First-principles data

At the PET-OMAD-S (machine-learned potential) level, HfNiP [P$\bar{6}$m2] (-1.2% biaxial strain in the (0001) plane) (remark: without LO-TO splitting) shows a highest phonon wavenumber at q = 0 (without LO–TO splitting) of 474 1/cm.
According to r²SCAN+rVV10, La$_{6}$S$_{8}$Y [Fm$\bar{3}$m] has a density of states at the Fermi level of 0.40 per eV per atom.
At the r2SCAN level, Pd2AgSi4 [R-3m] shows a lightness (L*) of 78, a CIE 1976 a* coordinate of 3, a CIELAB b* of 5 and a C* value in CIELAB color space of 6.
According to r²SCAN+U, CuO$_{6}$TeTi [C2/c] has an E_above_hull of 67 meV/atom, a mass density of 5.47 g/cm^3 and a ΔH$_{f}$ (incl. SOC) of -1.715 eV/atom.
Measurements on In (I4/mmm) find a plasma energy of 10.9 eV (unrestricted Drude plus two-Lorentz fit). According to PBEsol, In (indium) [I4/mmm] has an electronic density of states near the Fermi level (within about 0.2 eV) of 0.432 states/eV per atom, a mean carrier speed at the Fermi energy of 15.31 10⁵ m/s, a direction-averaged Drude plasma frequency of 10.59 eV, a basal-plane Drude plasma energy ħω_p of 10.46 eV, a Drude plasma energy ħω_p along the c axis of 10.83 eV and an orientation-averaged ρλ product of 7.146 10⁻¹⁶ Ω m².
At the PBEsol level, PPdSr [P$\bar{6}$m2] shows an electronic density of states near the Fermi level (within about 0.2 eV) of 0.464 states/eV per atom, a mean carrier speed at the Fermi energy of 5.828 10⁵ m/s, a polycrystalline shear modulus in the Voigt-Reuss-Hill approximation of 35.33 GPa, a Young's modulus (Voigt–Reuss–Hill average) of 92.80 GPa, a C$_{11}$ of 160.2 GPa and a C$_{12}$ of 93.71 GPa.
According to r²SCAN shifted to the HSE06 gap, Li$_{4}$O$_{6}$RuZr [C2] has a principal refractive index at 589 nm (axis nearly normal to the ab plane) of 2.07, a refractive index n at 9° from [100] (λ = 589 nm) of 2.29 and a n (E ∥ b, λ = 589 nm) of 2.57.
According to r2SCAN, IrRuY$_{2}$ [P4/mmm] has an E$_{f}$ of -0.59 eV/atom.
According to r²SCAN+rVV10, Ag$_{2}$Nb$_{2}$S$_{5}$ [P$\bar{3}$m1] has a total magnetic moment per atom of 0.00 Bohr magnetons per atom.
According to r²SCAN+rVV10, CeK$_{2}$SrTe$_{4}$ [P2/m] has an E(VB) − E(VB−1) of 0.00 eV.
At the r²SCAN+D3(BJ)-ATM level, the (0 0 1) surface of N$_{4}$YZr$_{4}$ [I4/m] (6.8 Å film) shows a calculated band gap of 0.00 eV.
At the r²SCAN shifted to the HSE06 gap level, IrO$_{6}$Sr$_{3}$ [P2$_{1}$/c] shows a calculated blueshift of the absorption onset from the bandgap of 0.34 eV, a photon energy at which the direct absorption coefficient reaches 10 μm⁻¹ of 2.41 eV, an optical absorption coefficient for vertical transitions at a wavelength of 589 nm of 0.081 per μm and a limiting efficiency of a 0.5-micrometre-thick solar cell based on the direct absorption spectrum of 14.8 %.